BaP$_3$ (C2/m, monoclinic); r2SCAN+rVV10; rms vibrational amplitude of Ba in the a direction at 298 K: 0.102 Å; Ba rms displacement from equilibrium along b, ⟨u_b²⟩^(1/2), at 298 K: 0.109 Å; rms vibrational amplitude of barium in the c direction at 298 K: 0.102 Å; rms vibrational amplitude of P in the a direction at 298 K: 0.103 Å; P rms displacement from equilibrium along b, ⟨u_b²⟩^(1/2), at 298 K: 0.096 Å; rms vibrational amplitude of phosphorus in the c direction at 298 K: 0.101 Å
amorphous Si$_{0.875}$H$_{0.125}$ (mass density 2.4 g cm⁻³); r2SCAN+rVV10 (remark: a learned potential made the glass); harmonic specific heat at 500 K: 0.881 J/(g K); harmonic specific heat at 600 K: 0.910 J/(g K)
Sr6NiRu2O12 (C2/m), at 300 K; r2SCAN+U; cubic anharmonicity of the forces at classical thermal amplitudes as a percentage of the harmonic term: 15; four-phonon percentage of the total scattering rate of heat-carrying phonons: 15
Fr$_2$BaSrF$_6$ (Fm$\bar{3}$m, cubic), biaxially strained by +2% in the (111) plane, cell otherwise fixed; HISS; lowest q = 0 optical phonon frequency ν$_{opt}$ (minus sign if imaginary): -59.02 cm⁻¹
KGdPdO$_3$ (C2/m, monoclinic); r2SCAN and HSE06; band center of the strongest IR absorption: 685 cm⁻¹; band strength A of the most intense IR absorption: 1068 km/mol; total IR intensity: 3757 km/mol; highest polar longitudinal optical phonon frequency: 776 cm⁻¹
Ni$_3$Sn (I4/mmm, tetragonal), (110) biaxial strain, ε = -3%; PET-MAD-S 1.6 (machine-learned potential); mean atomic volume: 12.2 A^3/atom; vs experimental value: unstrained Ni3Sn (Fm-3m): volume 13.37 Å³/atom (diffraction)
D024 HfPd$_3$; r2SCAN; mean atomic volume: 15.8 A^3/atom; vs experimental value: volume 15.57 Å³/atom (diffraction)
GdCl$_2$ (gadolinium dichloride) (R3m, rhombohedral); HSE06; calculated minimum vertical gap between the valence and conduction bands: 1.74 eV
rhombohedral antimony; LDA; c$_{33}$: 58.7 GPa; c$_{44}$: 45.5 GPa; c$_{66}$: 41.9 GPa; vs experimental value: C33 42.7 GPa (single crystal, 293 K, ultrasonic), C44 39.5 GPa (single crystal, 298 K), C66 34.2 GPa (single crystal, ultrasonic pulse echo)
CaMoO3 (Pnma), Mo 3d core level, reference: molybdenum, in space group 229; r2SCAN; ΔBE (initial-state contribution): 1.24 eV
AgAlS$_2$ (silver aluminum sulfide) (P3m1, trigonal), hole carriers; r2SCAN+SOC; thermopower at 300 K for a doping level of 1e+18 cm⁻³: 657 μV/K; thermopower at 300 K for a doping level of 1e+19 cm⁻³: 460 μV/K; thermopower at 300 K for a doping level of 1e+20 cm⁻³: 267 μV/K; thermopower at 300 K for a doping level of 1e+21 cm⁻³: 107 μV/K
GeAsSe (Pnna, orthorhombic); r2SCAN and r2SCAN+rVV10; electronic dielectric constant: 8.72; ionic dielectric constant ε$_{ion}$: 2.08; refr. index: 2.95; n$_{max}$ − n$_{min}$: 0.398; reflectivity below the band gap: 0.244; electronic part of the polarisability (α$_{el}$): 13.3 Å³ per formula unit
CaSb$_2$O(PO$_4$)$_2$ (Pnma, orthorhombic); r2SCAN; ⟨q$_{Bader}$⟩(Ca): 1.69 e; ⟨q$_{Bader}$⟩(Sb): 2.07 e; ⟨q$_{Bader}$⟩(P): 3.86 e; ⟨q$_{Bader}$⟩(O): -1.50 e
HfZrCu$_2$Ga$_2$ (P$\bar{6}$m2, hexagonal), P$\bar{6}$m2 ordering, 75% unlike pairs; PET-OMAD-S (machine-learned potential) (remark: doubtful: the cells may differ in a second way, such as a distortion that only some of them made, so their differences needn't come from the stated change); total energy with respect to the P$\bar{6}$m2 configuration with 50% unlike-atom pairs: -8.326 meV atom⁻¹
LiBaBiS$_3$ (Pnma, orthorhombic); r2SCAN; calculated minimum vertical gap between the valence and conduction bands: 2.04 eV; calculated band gap in the presence of spin-orbit coupling: 1.03 eV
Ti$_2$ON$_2$ (P1, triclinic); r2SCAN; ρ: 4.43 g/cm³; decomposition energy (negative if stable): 59 meV atom⁻¹; cohesive energy: 6.49 eV atom⁻¹
KTlPo2 (I4/mcm); HSE06; calculated band-gap energy: 0.00 eV
scheelite holmium orthovanadate; r2SCAN; 5d orbital population per Ho atom (occupied states): 1.1; band center ε_5d − E$_{VBM}$ of occupied Ho states: -3.10 eV; 3d orbital population per V atom (occupied states): 2.9; band center ε_3d − E$_{VBM}$ of occupied V states: -3.36 eV; 2p orbital population per O atom (occupied states): 4.8; band center ε_2p − E$_{VBM}$ of occupied O states: -2.28 eV
CaCrTeO6 (P-31c); r2SCAN; electron effective mass: 39.00 m_0
MgAs4 (P41212), interstitial H, in the growth that favours it most; r2SCAN with HSE06 band edges; formation energy (charge +1, Fermi level at VBM): 0.82 eV; formation energy (charge 0, Fermi level at VBM): 2.18 eV; formation energy (charge -1, Fermi level at VBM): 2.98 eV
Mn$_2$Ir (Cmmm, orthorhombic), (131) face; r2SCAN; WF: 4.75 eV
CH3Br (P21/c), on the lattice of CH3Cl; rVV10; average nearest-neighbor distance ⟨d$_{NN}$⟩: 1.266 Å; mean first-shell distance at the Br site: 1.973 Å
pre-perovskite lead titanate (I4/m, tetragonal); r2SCAN; 1D u$_{rms}$(Pb) at 298 K: 0.104 Å; 1D u$_{rms}$(Ti) at 298 K: 0.069 Å; 1D u$_{rms}$(O) at 298 K: 0.093 Å
Ba$_2$LaTaO$_6$ (C2/m, monoclinic); r2SCAN; avg. Bader vol. (Ba): 23.7 Å3; avg. Bader vol. (La): 17.8 Å3; avg. Bader vol. (Ta): 9.0 Å3; avg. Bader vol. (O): 14.6 Å3